With DFT-r2SCAN, we obtain for the (210) surface plane of Nb<sub>3</sub>Pd (Pm-3n) a work function of 4.04 eV.
With DFT-r2SCAN, we obtain for Fe<sub>3</sub>MnW<sub>2</sub> (P6<sub>3</sub>/mmc) a permittivity at 633 nm (ε1) of -4.0 and a permittivity at 633 nm (ε2) of 34.
Calculations on AuLaRhSi<sub>2</sub> (I-4m2) with DFT-r2SCAN yield an absorption of a small sphere in water (400 to 700 nm) of 21 μm²/μm³ and an absorption of a small sphere in water (700 to 1350 nm) of 7.4 μm²/μm³.
Calculations on Ba4CuAg3 (Pmm2) with DFT-r2SCAN yield a formation energy of -0.18 eV per atom.
With DFT-PBEsol, we obtain for NbTi<sub>5</sub> (Cmmm) a formation energy of 0.07 eV per atom.
Calculations on La4SeS5 (Immm) with r²SCAN+rVV10 yield an energy above hull of 107 meV/atom, a cohesive energy of 5.91 eV/atom and a density of 4.59 g/cm³.
With HSE06 + SOC, we obtain for CuIn<sub>2</sub>PS<sub>2</sub> (I-4m2) a undoped Seebeck coefficient (600 K) of -575 μV/K and a undoped Seebeck coefficient (900 K) of -382 μV/K.
Calculations on CaCu<sub>3</sub>Fe<sub>2</sub>O<sub>12</sub>Sb<sub>2</sub> (Pn-3) (at a temperature of 300 K) with r²SCAN+U yield a cubic forces at classical thermal displacements percent of harmonic of 15, a four phonon percent of heat carrying phonons scattering of 6 and a tunnelling percent of conductivity of 9.
With DFT-r2SCAN, we obtain for BaCu<sub>3</sub>Rh<sub>2</sub> (P6/mmm) a formation energy of 0.00 eV per atom.
Calculations on CoPtRh (I4mm) with DFT-r2SCAN yield a magnetisation of 1.00 T and a spin polarisation at Fermi level of -39 %.
Calculations on PSbTi<sub>2</sub> (P6<sub>3</sub>/mmc) (uniaxially strained by -2% along [11-20]) with DFT-r2SCAN yield a volume of 17.9 Å³ per atom.
Calculations on a Zn<sub>In</sub> center in InPSr (P3m1) (on 1 of 9 sublattice sites) with PBEsol+D3 (remark: doubtful) yield a substitution energy of 0.50 eV.
In the lab, CsH (Fm-3m) shows a volume of 32.40 Å³/atom (diffraction). Calculations on CsH (Pm-3m) with r²SCAN+rVV10 yield a volume of 26.6 Å³ per atom.
Calculations on Nb5V5Pd2 (Pmma) (2 + 2 superlattice) with DFT-PBEsol yield a volume of 15.3 Å³ per atom.
Calculations on Rb2K5Au5O2 (Immm) with DFT-r2SCAN yield a mean Bader basin volume (Rb) of 26.9 Å³, a mean Bader basin volume (K) of 21.5 Å³, a mean Bader basin volume (Au) of 41.7 Å³ and a mean Bader basin volume (O) of 16.5 Å³.
With MACE-MPA-0 (machine-learned potential), we obtain for Au<sub>5</sub>SrZn (I-4m2) a volume of 20.2 Å³ per atom.
With DFT-r2SCAN, we obtain for Rb<sub>2</sub>Se<sub>4</sub>SnZn (I-42m) a r2SCAN gap without the coupling of 2.19 eV.
With DFT-r2SCAN, we obtain for MgCdSSe (Pmm2) (-0.8% biaxial strain in the (010) plane) a volume of 25.5 Å³ per atom.
Measurements on F3Fe (R-3c) find a volume of 12.98 Å³/atom (diffraction). Calculations on rhombohedral F<sub>3</sub>Fe with DFT-PBEsol (remark: not the ground state) yield a volume of 12.9 Å³ per atom.
With DFT-r2SCAN, we obtain for CCaIrRh<sub>2</sub> (P4/mmm) an interband ε2 (3 eV) of 12 and an interband ε2 (5 eV) of 6.0.
Calculations on holes in RhSiTe (P21/c) with HSE06 + SOC yield a highest power factor over relaxation time (with a coefficient of at least 100 microvolt per K, 300 K) of 25 ×10¹⁰ W/(m K² s).
Calculations on CdHg<sub>2</sub>SeTe<sub>3</sub>Zn (Pmm2) with DFT-HSE06 yield a computed band gap of 0.58 eV.
Calculations on PbY3O6 (R-3) with DFT-r2SCAN yield an electrons per atom (filled shells, O 2p) of 4.9 and a band centre from the valence band top (filled shells, O 2p) of -2.65 eV.
With DFT-r2SCAN, we obtain for GeSiTi (C2/c) a rms displacement at 298 K (Si, a) of 0.074 Å, a rms displacement at 298 K (Si, b) of 0.082 Å and a rms displacement at 298 K (Si, c) of 0.073 Å.